Task: estimate the HSE result for In3AlP4 (space group P3m1) (on the lattice of Ga3AlP4).
Answer: calculated minimum direct band gap 2.524 eV
In experiments on In3AlP4 (alloy, P63mc), the band gap is 2.05 eV (nanostructure, 300 K, cathodoluminescence).

Task: estimate the GGA-PBEsol result for CsCl-type AlIr (at a pressure of 10 GPa) (remark: doubtful).
Answer: near-Fermi-level density of states (DOS, window half-width ≈ 0.2 eV) 0.237 states/eV per atom